Calculated properties

Co1 F3 Tl1 (No. 221)
functional: r²SCAN+U
remark: without LO-TO splitting
highest zone-center phonon: 378 cm⁻¹

Ag1 Pt4 Y1 (No. 216)
functional: DFT-PBEsol
remark: without LO-TO splitting
highest zone-center phonon: 260 cm⁻¹

As3 H2 Mg3 Na1 O12 (No. 15)
functional: r²SCANh
remark: without LO-TO splitting
highest zone-center phonon: 2157 cm⁻¹

Sr2Sn(OH)8 (P21/c)
functional: DFT (r2SCAN)
remark: without LO-TO splitting
highest zone-center phonon: 3768 cm⁻¹

Ag1 N1 O3 (No. 167)
functional: DFT (r2SCAN)
remark: without LO-TO splitting
highest zone-center phonon: 1326 cm⁻¹

InS (Pnnm), -1.5% biaxial strain in the (010) plane
functional: DFT-PBEsol
remark: doubtful: it relaxed to a cell whose proportions differ from the given one's by over 8%; without LO-TO splitting
highest zone-center phonon: 314 cm⁻¹
experiment: unstrained InS (Pnnm): highest zone-centre phonon 317.6 cm⁻¹ (single crystal, 300 K, Raman scattering)

Ac1 Cl1 S1 (No. 216)
functional: DFT (r2SCAN)
remark: without LO-TO splitting
highest zone-center phonon: 221 cm⁻¹

Al4 Cd1 P4 Se1 (No. 160)
functional: DFT (r2SCAN)
remark: without LO-TO splitting
highest zone-center phonon: 461 cm⁻¹

CaCuAs (P63/mmc)
functional: HISS
remark: without LO-TO splitting
highest zone-center phonon: 253 cm⁻¹

Al1 Ca2 O6 Rh1 (No. 12)
functional: SevenNet-0 (machine-learned potential)
remark: without LO-TO splitting
highest zone-center phonon: 714 cm⁻¹

Cu2 Na2 O11 Si4 (No. 2)
functional: DFT (r2SCAN)
remark: without LO-TO splitting
highest zone-center phonon: 1181 cm⁻¹

Ge3 La5 (No. 193)
functional: DFT (r2SCAN)
remark: has imaginary modes; without LO-TO splitting
highest zone-center phonon: 153 cm⁻¹

InGa3P3As (Amm2), +1% uniaxial strain along [001], other dimensions held
functional: DFT (r2SCAN)
remark: without LO-TO splitting
highest zone-center phonon: 360 cm⁻¹

Ag3 Li1 (No. 221)
functional: PET-MAD-S 1.6 (machine-learned potential)
remark: without LO-TO splitting
highest zone-center phonon: 301 cm⁻¹

Cr4 F12 W1 (No. 139)
functional: r²SCAN+U
remark: has imaginary modes; without LO-TO splitting
highest zone-center phonon: 562 cm⁻¹

Ge1 Hg1 Sb2 (No. 166), lattice fixed to that of InGeSb2
functional: DFT-PBEsol
remark: without LO-TO splitting
highest zone-center phonon: 130 cm⁻¹

Rb3La3S3Te2Se (Cm)
functional: DFT (r2SCAN)
remark: without LO-TO splitting
highest zone-center phonon: 212 cm⁻¹

B2 Mg1 Mn2 (No. 139)
functional: DFT (r2SCAN)
remark: doubtful: it relaxed to a cell whose proportions differ from the given one's by over 8%; without LO-TO splitting
highest zone-center phonon: 506 cm⁻¹

Cu3 Ru1 (No. 139)
functional: PET-MAD-S 1.6 (machine-learned potential)
remark: without LO-TO splitting
highest zone-center phonon: 253 cm⁻¹

Ca3LaAs3 (P213)
functional: r²SCAN+rVV10
remark: without LO-TO splitting
highest zone-center phonon: 222 cm⁻¹

Ag1 La3 O6 (No. 10)
functional: DFT (r2SCAN)
remark: without LO-TO splitting
highest zone-center phonon: 602 cm⁻¹

Cu1 Ge1 Y2 (No. 38)
functional: hybrid DFT (HSE06)
remark: without LO-TO splitting
highest zone-center phonon: 196 cm⁻¹

Ba2 H2 Se1 (No. 164)
functional: r²SCAN+rVV10
remark: without LO-TO splitting
highest zone-center phonon: 768 cm⁻¹

Co1 Ge2 Y1 (No. 63)
functional: DFT (r2SCAN)
remark: without LO-TO splitting
highest zone-center phonon: 322 cm⁻¹